Simulation summary

| Compound | Space group | Functional | Remark | Total magnetic moment per atom [μ_B/atom] | experimental value |
|---|---|---|---|---|---|
| orthorhombic RhOSe | Iba2, no. 45 | r2SCAN+rVV10 | the magnetic order is undecided | 0.09 | - |
| rhombohedral MgNiFe4O8 | R3m, no. 160 | r2SCAN+U | - | 0.86 | MgNiFe4O8 (alloy, Fd-3m): saturation moment per atom 0.2132 μB (nanostructure, 5 K, SQUID saturation magnetization) |
| Pd2HfIn | Fm-3m | RPBE | - | 0.00 | - |
| tetragonal V5Cr4 | I4/mmm, no. 139 | r²SCAN | - | 0.00 | - |
| tetragonal La2TiPd4Sb3 | P-4m2, no. 115 | r²SCAN | - | 0.12 | - |
| orthorhombic Mn3Ru4Ga | Pmmm, no. 47 | r²SCAN | - | 0.43 | - |
| rhombohedral EuZrAs2 | R-3m, no. 166 | r²SCAN | - | 0.00 | - |
| YRe2 | P63/mmc | r2SCAN+rVV10 | - | 0.00 | - |